First-principles data

MoPt3 (P63/mmc) was studied in HSE, where its cell volume per atom equals 15.0 Å³ per atom.
RuZnY2O6 (No. 4) was studied in r²SCAN, where its cell volume per atom equals 12.6 Å³ per atom.
cubic perovskite CsCdF3 (Pm-3m) was studied in HSE, where its cell volume per atom equals 18.4 Å³ per atom.
AlGaCdSSe3 (No. 1) ((001)-plane biaxial strain: +2%) was studied in r²SCAN, where its cell volume per atom equals 25.7 Å³ per atom.
Within r²SCAN, RbBF4 (Pnma) is found to have a cell volume per atom of 15.1 Å³ per atom. In experiments on it, the volume is 15.61 Å³/atom (diffraction).
Within r²SCAN, Au2IrLa4 (No. 12) is found to have a cell volume per atom of 30.6 Å³ per atom.
InZrSc2 (No. 47) was studied in GGA-PBEsol, where its cell volume per atom equals 22.1 Å³ per atom.
hexagonal diamond Si (No. 194) ((10-10)-plane biaxial strain: -3%) was studied in modified Tersoff (force field), where its cell volume per atom equals 19.2 Å³ per atom. Measurements on unstrained Si (Fd-3m) find a volume of 20.02 Å³/atom (diffraction).
Sc3Cu2Zn3 (P-62m) was studied in r2SCAN+SOC, where its cell volume per atom equals 17.1 Å³ per atom.
SnNiCl6 (No. 163) was studied in r2SCAN+U+rVV10, where its cell volume per atom equals 23.9 Å³ per atom.
Within r²SCAN, Ni3LaGe2 (No. 194) is found to have a cell volume per atom of 16.2 Å³ per atom.
Within r²SCAN, PbCs2Te2 (No. 72) ((001)-plane biaxial strain: +1.2%) is found to have a cell volume per atom of 52.5 Å³ per atom.